Formula, Space group, System, Theory, Remark, Result, observed
Mg4P6N12Te, No. 217, (111) facet, r2SCAN, may be polar, E_surf 2.2 J/m^2, -
LiLa2VO6, P-1, electrons, r2SCAN + spin-orbit coupling, "The electrons are so heavy that they may hop rather than move in bands, which the calculation assumes", (PF/τ)_max (300 K) 5.4 ×10¹⁰ W/(m K² s); (PF/τ)_max (600 K) 5.0 ×10¹⁰ W/(m K² s); (PF/τ)_max (900 K) 4.1 ×10¹⁰ W/(m K² s), -
hafnium titanium telluride HfTi4Te8, No. 5, -, r2SCAN+rVV10, -, partial DOS of Hf 5d states at E_F per eV and Hf atom 0.54; partial DOS of Ti 3d states at E_F per eV and Ti atom 1.21; partial DOS of Te 5s states at E_F per eV and Te atom 0.005; partial DOS of Te 5p states at E_F per eV and Te atom 0.080, -
barium uranium neptunium sulfide Ba2UNpS6, No. 14, 237Np Mössbauer effect, r2SCAN+rVV10, -, Np isomer shift relative to NpAl2 14 mm/s, -
Ag2SiTe2Se, No. 36, -, r2SCAN+rVV10, -, effective mass of electrons 0.15 m_0, -
Ga2Ag2SSe3, No. 5, ε_biax = -0.8% in the (001) plane, PBEsol, without LO-TO splitting, highest optical phonon frequency at Γ 335 1/cm, -
strontium silver silicide SrAg6Si2, No. 123, -, r2SCAN, -, partial DOS of Sr 4d states at E_F per eV and Sr atom 0.31; partial DOS of Ag 4d states at E_F per eV and Ag atom 0.046; partial DOS of Si 3p states at E_F per eV and Si atom 0.33, -
HfCo7 intermetallic, No. 123, -, r2SCAN, -, electric field gradient V_zz at Hf -5.62 ×10²¹ V/m²; η of the EFG at Hf 0.00; magnitude of the Hf quadrupole coupling constant 458 MHz; highest-frequency Hf NQR line 98.2 MHz, -
RbIF4, C2/c, -, r2SCAN, -, energy offset between the first and second valence bands 0.00 eV, -
ScPd2Zn intermetallic, No. 123, -, PET-OMat-S (machine-learned potential), -, volume 16 A^3/atom, -
HgAtF, No. 2, -, r2SCAN+rVV10, -, number of electrons in occupied 5d states per Hg atom 9.9; normalized first moment of the occupied Hg 5d projected density of states about the VBM -6.06 eV; number of electrons in occupied 6p states per At atom 5.3; normalized first moment of the occupied At 6p projected density of states about the VBM -1.72 eV; number of electrons in occupied 2p states per F atom 5.7; normalized first moment of the occupied F 2p projected density of states about the VBM -4.00 eV, -
a-Si–N (42.9 at.% Si and 57.1 at.% N), -, "Na interstitial defect, arithmetic mean over sites", HSE06, this method missed its lab check in oxides; a learned potential made the glass; only 1 of 6 sites gave a value, "vertical defect level above E_v, charge state 0 to +1 1.33 eV; vertical trap depth below the conduction band edge for q = 0 → +1 2.85 eV", -
AlGaAgNaO4, No. 7, -, HSE06, -, calculated bandgap 3.0 eV, -
scheelite strontium tungstate, No. 88, -, r2SCAN, without LO-TO splitting, highest optical phonon frequency at Γ 933 1/cm, highest zone-centre phonon = 921 cm⁻¹ (room-temperature Raman scattering)
Y5PtTe4, I4/mmm, -, r2SCAN+rVV10, -, partial DOS of Y 4d states at E_F per eV and Y atom 0.68; partial DOS of Pt 5d states at E_F per eV and Pt atom 0.11; partial DOS of Te 5s states at E_F per eV and Te atom 0.007; partial DOS of Te 5p states at E_F per eV and Te atom 0.058, -
Mo2NiPd6 intermetallic, No. 69, -, r2SCAN, -, Ni–Pd nearest-neighbor distance 2.68 Å; Mo–Mo nearest-neighbor distance 2.69 Å, -
strontium nitride bromide (Sr2NBr), No. 166, valence-band holes, r2SCAN + spin-orbit coupling, "The holes are so heavy that they may hop rather than move in bands, which the calculation assumes", (PF/τ)_max (300 K) 15 ×10¹⁰ W/(m K² s); (PF/τ)_max (600 K) 22 ×10¹⁰ W/(m K² s); (PF/τ)_max (900 K) 25 ×10¹⁰ W/(m K² s), -
Sr2Au3In5 intermetallic, No. 36, -, r2SCAN, -, calculated SOC-corrected band gap 0.00 eV, -
ZnCdCaTe2Se, No. 5, -, r2SCAN, -, volume 33 A^3/atom, -
strontium tin lead oxide Sr4SnPbO8, No. 12, lattice fixed to that of Sr4TiSnO8, PBEsol, without LO-TO splitting, highest optical phonon frequency at Γ 828 1/cm, -
CrMn2Pt9 intermetallic, No. 123, -, r2SCAN, -, formation energy -0.5 eV/atom, -
CsLiSn2 intermetallic, No. 194, -, r2SCAN+rVV10, -, volume 37 A^3/atom, -
wurtzite gallium nitride, No. 186, Ca–Zn defect pair (Ca_Ga–Zn_Ga), HSE06, -, E_bind (energy cost of separating the pair) for Ca_Ga^× + Zn_Ga′ → (Ca_Ga-Zn_Ga)′ 0.40 eV; E_bind (energy cost of separating the pair) for Ca_Ga′ + Zn_Ga′ → (Ca_Ga-Zn_Ga)′′ -0.48 eV, -
CaMgCd4 intermetallic, No. 12, -, r2SCAN, -, real part of the dielectric function at 633 nm -17; imaginary part of the dielectric function at 633 nm 18, -